With r²SCAN+rVV10, we obtain for Ga2Se2Te (space group Cc, #9) a distance to the convex hull of 26 meV/atom, an atomization energy per atom of 3.37 eV atom⁻¹, a calculated density of 5.16 g/cm^3 and a DFT+SOC formation energy of -0.570 eV atom⁻¹.

With r2SCAN meta-GGA, we obtain for AlCCo2La2 (space group Immm, #71) a logarithmic volume derivative of the magnetic moment of 5.09 and a bulk modulus B of 84.1 GPa.

With DFT-LDA, we obtain for the (001) surface of Fe2Al (space group I41/amd) (22.3 Å film) a work function of 4.41 eV.

Calculations on D022-scandium trialuminide (space group I4/mmm, #139) with r2SCAN meta-GGA yield a L* (CIELAB colour) of 77, an a* value of -4, a CIELAB b* of -7 and a chroma C* of 8.

Calculations on magnesium boronitride (space group P4/mmm, #123) with RPA@r²SCAN yield a ΔHf of -0.97 eV atom⁻¹.

With r2SCAN meta-GGA, we obtain for Y3Si6N11 (space group P4bm) a barrier height for polarisation switching, upper bound of 356 meV/atom, an ideal polarisation reversal field (upper limit) of 57.1 MV/cm and a total-energy difference E(nonpolar reference) − E(polar) of 356 meV/atom.

With HSE06 hybrid DFT, we obtain for CuO12Sr4Ti3 (space group Im-3m, #229) a max abs(m) in Cu atomic spheres of 1.02 μB.

Calculations on CsCu3S3 (space group Pm-3n) with r2SCAN meta-GGA yield a reflectance difference between polarizations at 633 nm of 0 points, a ⟨ε2^inter⟩ (λ = 800–2500 nm) of 14.0, a mean absorption cross section per unit volume of a small sphere in water at wavelengths from 700 to 1350 nm of 29.1 μm² per μm³ and a mean absorption cross section per unit volume of a small sphere in water at wavelengths from 400 to 700 nm of 10.3 μm² per μm³.

Calculations on Ba2Nb5O9 (space group P4/mmm, #123) with r2SCAN meta-GGA yield a linear thermal expansion coefficient αa at 300 K of 7.1 ×10⁻⁶ K⁻¹, an αb (300 K) of 7.1 ×10⁻⁶ K⁻¹ and an αc(300 K) of 7.3 ×10⁻⁶ K⁻¹.

Calculations on FeAsO4 (space group P-1) with r²SCAN+U yield a max. atomic-sphere spin moment ms of 3.89 μB. As measured, FeAsO4 (P21/c) has an ordered moment of 4.01 μB (for Fe, 4.2 K, time-of-flight neutron powder diffraction).

Calculations on NaCl-type thorium(IV) carbide with r²SCAN, for its lowest face yield a surface energy of 0.88 J m⁻² and a WF of 2.86 eV.

With r2SCAN meta-GGA, we obtain for Hf2NiP2 (space group P6_3/mmc, #194) an average Bader volume of Hf of 13.1 Å³, an average Bader volume of Ni of 12.2 Å³ and an average Bader volume of P of 19.7 Å³.

Calculations on the (010) surface plane of MnTe5Zn4 (space group Cm, #8) (MnTe5Zn4-terminated, with MnTe5Zn4 beneath, from the bulk band edges) with HSE06 hybrid DFT yield a surface electron affinity (EA) of 3.26 eV.

With r2SCAN meta-GGA, we obtain for AgCaGaSr (space group Amm2, #38) an ε″ (interband, 3 eV) of 5.3 and an ε″ (interband, 5 eV) of 3.8.

Calculations on I-42d CdSnAs2(100) on Pbca PdSe2(001) with r²SCAN+rVV10 yield a work of separation per unit area of 0.33 J m⁻², a minimum distance across the interface d_min of 2.74 Å and an interface dipole potential of -0.18 eV.

With r2SCAN meta-GGA, we obtain for Fe4N12OP6 (space group I-43m, #217) an average partial charge on iron by Bader partitioning of 1.35 e, an average partial charge on phosphorus by Bader partitioning of 3.64 e, an average partial charge on oxygen by Bader partitioning of -1.37 e and an average partial charge on nitrogen by Bader partitioning of -2.15 e.